{"compound": "(NH4)2PdCl4", "space_group": "P422", "method": "HSE06+D3", "calculated bandgap energy [eV]": 3.3}
{"compound": "α-AgGaO2", "space_group": "R-3m", "method": "hybrid DFT (HSE06)", "calculated bandgap energy [eV]": 2.0, "expt.": "optical gap 2.38 eV (optical onset)"}